crystal; symmetry; system; theory; remark; ω_max(Γ) [1/cm]; experiment
ScBiPo3; C2/m; -; r²SCAN+rVV10; without LO-TO splitting; 208; -
LiHfNSe; Pmmn; -; r²SCAN+rVV10; without LO-TO splitting; 672; -
beryllium tungstate (BeWO4); F-43m; -; PBEsol; without LO-TO splitting; 1076; -
W3Nb2; I4/mmm; -; r2SCAN; without LO-TO splitting; 254; -
otavite (cadmium carbonate); -; -; PBEsol; without LO-TO splitting; 1389; highest zone-centre phonon = 1393 cm⁻¹ (powder, Raman at ambient conditions)
BaGeP2S6; P2_1; -; r²SCAN+rVV10; without LO-TO splitting; 653; -
L12 Pt3Pb; Pm-3m; -; PBEsol; without LO-TO splitting; 159; -
B1 yttrium monosulfide; -; -; r2SCAN; without LO-TO splitting; 291; -
Bi4O7; P-1; -; r²SCAN+rVV10; without LO-TO splitting; 657; -
calcium fluoride (CaF2); Fm-3m; -; PET-OMAD-S (machine-learned potential); without LO-TO splitting; 317; highest zone-centre phonon = 320 cm⁻¹ (fluorite, Raman spectroscopy)
L12 YPt3; Pm-3m; -; rev-vdW-DF2; without LO-TO splitting; 197; -
Al2AsSb; P-4m2; biaxially strained by +2% in the (001) plane; PET-OMat-S (machine-learned potential); without LO-TO splitting; 336; -